Computed values

Task: estimate the r2SCAN+U shifted to the HSE06 gap result for CrF₆Sr in C2/m.
Answer: n (λ = 589 nm, E at 23° to a) 1.60, index of refraction along b at a wavelength of 589 nm 1.69 and refractive index (589 nm, 36° from c) 1.70

Q: What does r2SCAN+rVV10 with HSE06 band edges give for a N_Se center in BeHg₄Se₅ in I4̄ (Wyckoff position 8g (0.08, 0.82, 0.79), chemical potential limit giving the lowest defect formation energy) (remark: further charges may be stable)?
A: The formation energy at the VBM for charge state +1 is 3.45 eV and the formation energy at the VBM for charge state -1 is 3.57 eV.

Task: estimate the r2SCAN with HSE06 band edges result for Zn-site vanadium in kesterite Ag₂GeS₄Zn.
Answer: (2+/+) level relative to the valence band maximum 0.12 eV, (2+/+) level's depth below the conduction band minimum 2.04 eV, (+/0) level relative to the valence band maximum 1.49 eV and donor ionization energy (+/0) 0.66 eV

Task: estimate the DFT (r2SCAN) result for CuZnZr₄ in P4/mmm.
Answer: DOS at the Fermi level 0.79 per eV per atom

Q: What does hybrid DFT (HSE06) give for the (Vac_Sb–Hᵢ) defect complex in zinc-blende gallium antimonide in F4̄3m (remark: v_Sb–H_i can rearrange into a lower defect; v_Sb can rearrange into a lower defect)?
A: The binding energy for Fermi energy at the valence band edge (energy released on pairing) is 1.46 eV, the binding energy for Fermi energy at mid-gap (energy released on pairing) is 1.73 eV and the binding energy for neutral defects (energy released on pairing) is 2.24 eV.

Q: What does r2SCAN+U give for Ni10Si3O16 in R-3m (remark: the magnetic order is undecided)?
A: The net magnetization is 0.3 μB/atom.

Q: What does hybrid DFT (HSE06) give for RhSn₄ in P3₁21 (+2% equibiaxial strain in (112̄0))?
A: The V/N is 24 Å^3/atom.

Task: estimate the r2SCAN+rVV10 with HSE06 band edges result for Sb vacancy in InAl4Sb5 in Imm2 (site 2b at 0 0.5 0.22) (remark: further charges may be stable).
Answer: (+/−) level relative to the valence band maximum 0.56 eV, (+/−) level's depth below the conduction band minimum 1.04 eV, (−/2−) level relative to the valence band maximum 1.28 eV, (−/2−) level's depth below the conduction band minimum 0.32 eV, (2−/3−) level relative to the valence band maximum 1.29 eV and (2−/3−) level's depth below the conduction band minimum 0.31 eV

Task: estimate the r2SCAN+rVV10 result for I₃Rb₂Tl in C2/m.
Answer: electric field gradient Vzz at Tl 0.46 ×10²¹ V/m² and thallium electric field gradient (EFG) asymmetry parameter 0.04

Q: What does DFT (r2SCAN) give for KCoNpS3 in P21/m?
A: The shortest Co–S distance is 2.34 Å, the shortest Np–S distance is 2.71 Å and the shortest K–S distance is 3.26 Å.

Task: estimate the DFT (r2SCAN) result for Tb3Mn3Ga2Si in P-62m.
Answer: formation energy per atom -0.5 eV atom⁻¹

Task: estimate the DFT (r2SCAN) result for O₉Te₂V₂ in Fdd2.
Answer: elastic shear modulus 27.2 GPa, elastic modulus 66.3 GPa, Poisson's ratio ν 0.22, ρ 4.80 g cm⁻³, bulk modulus under hydrostatic loading 39.1 GPa and universal anisotropy index A^U 0.38

Q: What does DFT (r2SCAN) give for CrMgO₆Pu in P2₁/c?
A: The conduction-band effective mass is 12.00 m₀.

Task: estimate the DFT (r2SCAN) result for BaF₂O₅TeW in P2₁/c (300 K).
Answer: cubic force at classical thermal amplitudes (% of harmonic) 15, Γ_4ph as a percentage of Γ_total for heat-carrying phonons 14 and off-diagonal contribution to lattice thermal conductivity in percent 39

Task: estimate the r2SCAN+rVV10 result for the cubic CaF₂(110)/tetragonal CaMoO₄(001) interface, fit 3.
Answer: work per unit area to separate the interface into two free surfaces 0.807 J m-2, smallest cross-interface atomic separation 2.25 Å and interface dipole potential step ΔV -1.20 eV

Task: estimate the DFT (r2SCAN) result for Al₄ScY₅ in P4/mmm.
Answer: C11 88.5 GPa, C12 44.9 GPa, C13 51.1 GPa, C33 78.8 GPa, C44 65.9 GPa and C66 60.2 GPa

Q: What does DFT (r2SCAN) give for PS₂Sc₄ in Cmcm?
A: The ħω_p is 2.22 eV, the root-mean-square Fermi velocity is 2.30 ×10⁵ m/s, the ρ0λ product is 25.2 ×10⁻¹⁶ Ω m², the minimum unscreened plasma frequency is 2.09 eV, the plasma frequency along the direction where it is highest is 2.44 eV and the resistivity–mean free path product along the best axis is 21.5 ×10⁻¹⁶ Ω m².

Task: estimate the r2SCAN and r2SCAN+rVV10 result for Ga₂SeTe₂ in Cc (remark: signs depend on the cell's orientation).
Answer: electronic EO coefficient r33^el 6.15 pm/V, electronic EO coefficient r13^el -1.52 pm/V, electronic EO coefficient r11^el 0.96 pm/V, electronic EO coefficient r51^el -1.40 pm/V, electronic EO coefficient r23^el -1.05 pm/V and electronic EO coefficient r42^el -1.01 pm/V

Task: estimate the DFT (r2SCAN) result for CaPd4Bi2 in P42/mnm.
Answer: unscreened free-carrier plasma energy ħω_p 3.32 eV, lowest principal unscreened plasma frequency 2.69 eV, lowest bulk plasmon energy 11.50 eV, plasmonic figure of merit −ε′/ε″ at 633 nm 0.53, solar absorptivity of the opaque material 38 % and visible transmittance T_vis at a film thickness of 10 nm 32 %

Task: estimate the DFT (r2SCAN) result for Co₃GaTi₂ in P3̄m1.
Answer: computed band-gap energy 0.0 eV

Task: estimate the DFT (r2SCAN) result for OTi₂Zn in Cmcm.
Answer: net magnetization 0.0 μB/atom

Q: What does hybrid DFT (HSE06) give for the Pd₃RuSc₄(110) surface in P4/mmm (6.8 Å slab)?
A: The computed band-gap energy is 0.0 eV.

Q: What does r2SCAN+rVV10 give for Br₆HgThTl₂ in R3?
A: The energy spacing of the two uppermost valence bands is 0.22 eV.

Q: What does r2SCAN+rVV10 give for P63/mmc Ru(10-10) on Fm-3m NaBr(100) (remark: this method failed a lab check: work of separation)?
A: The work per unit area to separate the interface into two free surfaces is 0.960 J m-2.

Task: estimate the rVV10 result for a sheet of CoAlCl6 in C2 (1 layer).
Answer: computed lowest direct bandgap 1.424 eV

Task: estimate the r2SCAN+U+rVV10 result for K2MoOCl5 in Pnma.
Answer: V/N 24 Å^3/atom
In experiments on it, the volume is 25.21 Å³/atom (diffraction).

Q: What does HSE06+D3(BJ) give for SbS2H in R3m?
A: The formation energy per atom is 0.4 eV atom⁻¹.

Task: estimate the WC result for GeHgLi₂S₂Se₂ in Fmm2 (+2% equibiaxial strain in (001)).
Answer: conduction-band effective mass 0.16 m₀

Q: What does HSEsol give for Mo₃Nb₂Ta in Cmmm?
A: The V/N is 16 Å^3/atom.

Task: estimate the GW (G₀W₀@r2SCAN) result for RbVCl3 in P63/mmc.
Answer: computed band-gap energy 4.6 eV

Task: estimate the r2SCAN+rVV10 result for the rhombohedral SnSb₂Te₄(0001)/rhombohedral LaAlO₃(011̄2) interface.
Answer: smallest cross-interface atomic separation 2.03 Å

Q: What does DFT (r2SCAN) give for CaGePd₂Si in P4/nmm?
A: The maximum ρλ over the transport axes is 31.0 ×10⁻¹⁶ Ω m².